1. LiBaP in P63/mmc: r²SCAN+rVV10 volume 25 Å³/atom
2. W6PtAl intermetallic in Pm-3, no. 200: EAM (force field) volume 17 Å³/atom
3. Heusler LiPd2Ge in Fm-3m, -3% uniaxial strain along [001]: PET-MAD-S 1.6 (machine-learned potential) volume 14 Å³/atom
4. TiMoN (titanium molybdenum nitride) in R3m, no. 160: PET-OMat-S (machine-learned potential) volume 12 Å³/atom
5. CrTiF5 (chromium titanium fluoride) in C2/c, no. 15: r²SCAN volume 14 Å³/atom
6. rhombohedral germanium monotelluride, pressurized to 2 GPa: GGA-PBEsol volume 25 Å³/atom [experimental value: GeTe (Fm-3m) at ambient pressure: volume = 26.81 Å³/atom (diffraction)]
7. CdS (cadmium sulphide) in Cmcm, no. 63: GGA-PBE volume 26 Å³/atom [experimental value: CdS (F-43m): volume = 24.81 Å³/atom (diffraction)]
8. rhombohedral sodium azide, biaxial ε∥ = -0.8%, (0001) plane: LDA volume 13 Å³/atom
9. FePdGe2 (iron palladium germanide) in P2_1/m, no. 11: r²SCAN volume 15 Å³/atom
10. Ta3InC (tantalum indium carbide) in Pm-3m, no. 221: GGA-PBEsol volume 16 Å³/atom
11. KAsS2 in R-3m: GGA-PBE volume 24 Å³/atom
12. Ti6Nb7Mo3Cu2 intermetallic in P4mm, no. 99: r²SCAN volume 16 Å³/atom
13. OsO2 (osmium dioxide) in P4_2/mnm, no. 136: GGA-PBE volume 11 Å³/atom [experimental value: volume = 10.75 Å³/atom (diffraction)]
14. K2CaSnCl6 (potassium calcium tin chloride) in Fm-3m, no. 225: r²SCAN+rVV10 volume 32 Å³/atom
15. Au2S (aurous sulfide) in Pn-3m, no. 224: PBEsol+D3 volume 23 Å³/atom [experimental value: volume = 21.09 Å³/atom (diffraction)]
16. AgCoP2Se6 in C2/c, no. 15: r²SCAN+rVV10 volume 23 Å³/atom
17. antifluorite sodium selenide: vdW-DF volume 28 Å³/atom [experimental value: volume = 26.31 Å³/atom (diffraction)]
18. baddeleyite (zirconium dioxide), pressurized to 12 GPa: GGA-PBE volume 11 Å³/atom [experimental value: ZrO2 (P21/c) at ambient pressure: volume = 11.73 Å³/atom (298 K, diffraction)]
19. MoNi8 in I4/mmm: GGA-PBE volume 11 Å³/atom
20. CoFeF6 (cobalt iron fluoride) in P-1, no. 2: r²SCAN+U volume 12 Å³/atom
21. Bi2O2S (bismuth oxysulfide) in Pnnm, no. 58: rev-vdW-DF2 volume 18 Å³/atom
22. wurtzite AlN in P63mc: PET-MAD-S 1.6 (machine-learned potential) volume 10 Å³/atom [experimental value: volume = 10.43 Å³/atom (diffraction)]
23. LiAs3O4Cl2 in P1: r²SCAN volume 17 Å³/atom
24. CaMo2As2 (calcium molybdenum arsenide) in I4/mmm, no. 139: GGA-PBEsol volume 20 Å³/atom